First-principles data

r2SCAN+SOC gives C10H8O3 (P-1, No. 2) a spin splitting ΔE_VB of 0.00 meV, a valence-band linear Rashba/Dresselhaus spin-splitting coefficient of 0.00 eV Å, a conduction-band spin splitting of 0.00 meV and a spin-splitting coefficient α for conduction electrons of 0.00 eV Å.
r2SCAN+rVV10 gives the rubidium sodium iridium bromide RbNaIrBr6 (P312, No. 149) an E_f of -0.94 eV/atom.
PBEsol+DMFT predicts that the chromium vanadium niobium nitride Cr2VNb2N5 (P-1, No. 2) (P-1-ordered) has a largest lasting magnetic moment of any d shell in the paramagnetic regime of 2.656 μB and a highest instantaneous on-site magnetic moment of the d electrons of 2.921 μB.
r²SCAN gives intermetallic CuAg2In2 (C2/c, No. 15) a reflectivity at 450 nm of 78 %, a reflectivity at 550 nm of 80 %, a reflectivity at 633 nm of 80 % and a reflectivity at 650 nm of 80 %.
r2SCAN+rVV10 with HSE06 band edges predicts that bcc niobium(100) on cubic lanthanum aluminate (100), fit 2 (remark: this method failed a lab check: a barrier's change between two metals on one substrate) has an n-type SBH of 0.740 eV and a p-type SBH of 4.13 eV.
HSE gives Mg on Li's site in Li7NbO6 (R3) (site 3a at 0 0 0) (remark: further charges may be stable; The perfect crystal gains by a distortion that a defect or a carrier set off in another calculation, so it is probably unstable at 0 K, and these numbers are for the undistorted form) a (0/1+) level relative to the valence band maximum of 4.39 eV and a (0/1+) level's depth below the conduction band minimum of 0.97 eV.
r2SCAN+rVV10 gives the rubidium dysprosium yttrium telluride Rb2DyYTe4 (P2/m, No. 10) an average atomic basin volume of rubidium from Bader analysis of 29.6 Å3, an average atomic basin volume of dysprosium from Bader analysis of 18.1 Å3, an average atomic basin volume of yttrium from Bader analysis of 16.6 Å3 and an average atomic basin volume of tellurium from Bader analysis of 49.9 Å3.
r2SCAN+rVV10 gives K4PaPu3Te8 (R-3m) a DOS at E_F with SOC of 0.66 per eV per atom.
r2SCAN+rVV10 predicts that Sc2TeSe2(011) (Immm, No. 71) has a specific surface energy of 0.46 J m-2.
r²SCAN predicts that YFe4P2 (P42/mnm) has a closest Fe–P contact distance of 2.37 Å and a closest Y–P contact distance of 2.87 Å.
GGA-PBEsol gives Sr2Ti2AsSbOF2(100) (I4mm, No. 107) (t_film = 4.0 Å) an E_vac − E_VBM of 3.30 eV.
BEEF-vdW predicts that LaYRu2Co2B4 (C222) has a DOS within ~0.2 eV of E_F of 0.301 states/eV per atom.
HSE gives F on S's site in KCu4AsS4 (P21) (site 2a at 0.34 0.44 0.95) a (0/1+) level relative to the valence band maximum of 0.89 eV, a (0/1+) level's depth below the conduction band minimum of 1.35 eV, a (1-/0) level relative to the valence band maximum of 1.17 eV and a (1-/0) level's depth below the conduction band minimum of 1.08 eV.
r²SCAN predicts that Eu2H3Br (P-3m1) has a volume per atom of 16.9 Å³ per atom.
r2SCAN+rVV10 predicts that SrAgSb (P63/mmc) has an electric field gradient (EFG) V_zz at strontium nuclei of 0.21 ×10²¹ V/m², an asymmetry parameter of the electric field gradient at Sr of 0.00, a magnitude of e²qQ/h at the Sr site of 1.55 MHz, a highest Sr NQR frequency of 0.259 MHz, an electric field gradient (EFG) V_zz at silver nuclei of 16.1 ×10²¹ V/m² and an asymmetry parameter of the electric field gradient at Ag of 0.00.
r²SCAN predicts that the magnesium gold antimonide Mg4Au5Sb (P4/mmm, No. 123) has a worst-axis ρ_0λ of 20.5 ×10⁻¹⁶ Ω m².
HSE06+SOC predicts that Ba4AsPO (Cmcm, No. 63) has an intrinsic Seebeck coefficient at 600 K of -347 uV/K and an intrinsic Seebeck coefficient at 900 K of -332 uV/K.
r2SCAN+U and HSE06 gives Ag2CoScF7 (Imma) (remark: has imaginary modes) a high-frequency dielectric constant ε_∞ of 2.46, a refractive index of 1.57, a birefringence of 0.021, an electronic zero-frequency reflectivity R(0) of 0.049, an electronic contribution to the polarizability of 12.0 Å³ per formula unit and a maximum polar-mode LO frequency ω_LO of 594 cm⁻¹.
r2SCAN+U gives the titanium tantalum oxide TiTaO4 (P2_1/c, No. 14) a K_0 of 226 GPa.
r2SCAN+D3(BJ) predicts that tetradymite-type Sb2SeTe2 (under 3 GPa pressure) (remark: without LO-TO splitting) has a highest optical phonon frequency at Γ of 191 cm⁻¹. Experiment gives Sb2SeTe2 (rhombohedral tetradymite-type, R-3m) at ambient pressure a highest zone-centre phonon of 168 cm⁻¹ (300 K, polarised micro-Raman).
LDA gives Sr2AuGe2 (C2/m) a net magnetic moment μ of 0.00 μB per atom.
r²SCAN gives intermetallic TiMn2Pt9 (P4/mmm, No. 123) an E_f of -0.66 eV/atom.
r²SCAN gives Cu3Au2Zn8 (Cmmm) a DOS at E_F with SOC of 0.29 per eV per atom.
HSE06+SOC gives free carriers (electrons) in barium titanium oxide Ba2Ti7O16 (R-3, No. 148) (remark: The electrons are so heavy that they may hop rather than move in bands, which the calculation assumes) a Seebeck coefficient at room temperature and a carrier concentration of 1e+18 cm⁻³ of -804 uV/K, a Seebeck coefficient at room temperature and a carrier concentration of 1e+19 cm⁻³ of -605 uV/K, a Seebeck coefficient at room temperature and a carrier concentration of 1e+20 cm⁻³ of -407 uV/K and a Seebeck coefficient at room temperature and a carrier concentration of 1e+21 cm⁻³ of -210 uV/K.
r²SCAN predicts that intermetallic Ti2IrZn5 (Pbam, No. 55) has a DOS at E_F with SOC of 0.49 per eV per atom and an E_coh with spin-orbit coupling of 3.20 eV/atom.
r²SCAN gives Mg2GaSbN4 (Pmn21) (remark: signs depend on the cell's orientation) an e15 component of the piezoelectric stress tensor of 0.40 C/m2, an e24 component of the piezoelectric stress tensor of 0.31 C/m2, an e31 component of the piezoelectric stress tensor of 0.47 C/m2, an e32 component of the piezoelectric stress tensor of 0.61 C/m2 and an e33 component of the piezoelectric stress tensor of -1.22 C/m2.
B3LYP predicts that the magnesium mercury oxide MgHgO2 (R-3m, No. 166) has a calculated E_g^dir of 4.16 eV, a calculated energy gap including spin-orbit interaction of 3.63 eV, a density ρ of 7.70 g/cm3 and a decomposition energy (negative if stable) of 13 meV/atom.
r²SCAN predicts that intermetallic LaAgHg (P-6m2, No. 187) has a mean atoms-in-molecules (AIM) charge on La of 1.45 e, a mean atoms-in-molecules (AIM) charge on Ag of -0.60 e and a mean atoms-in-molecules (AIM) charge on Hg of -0.86 e.
r²SCAN gives Ta7W (Pm-3) a density ρ of 16.62 g/cm3, a decomposition energy (negative if stable) of 61 meV/atom, a cohesion energy of 7.93 eV/atom and a density of states at the Fermi level of 1.17 per eV per atom.
r2SCAN+rVV10 predicts that PaSe5 (Cmcm) has an E_f of -0.79 eV/atom.
r2SCAN+U+rVV10 predicts that the cesium rubidium manganese chloride CsRb2Mn3Cl9 (R-3m, No. 166) has an antiferromagnetic ordering temperature of 67 K, a mean-field transition temperature T_MF of 130 K, a Curie–Weiss temperature of -139 K, a spin-wave bandwidth of 14 meV, a largest spin-wave velocity of 5.8 km s⁻¹ and a smallest spin wave velocity of 3.5 km s⁻¹.
r2SCAN+SOC predicts that hole carriers in Zn4TeSe2S (I-42m, No. 121) has a max. power factor/τ (T = 300 K) of 7.0 ×10¹⁰ W/(m K² s), a max. power factor/τ (T = 600 K) of 23 ×10¹⁰ W/(m K² s) and a max. power factor/τ (T = 900 K) of 45 ×10¹⁰ W/(m K² s).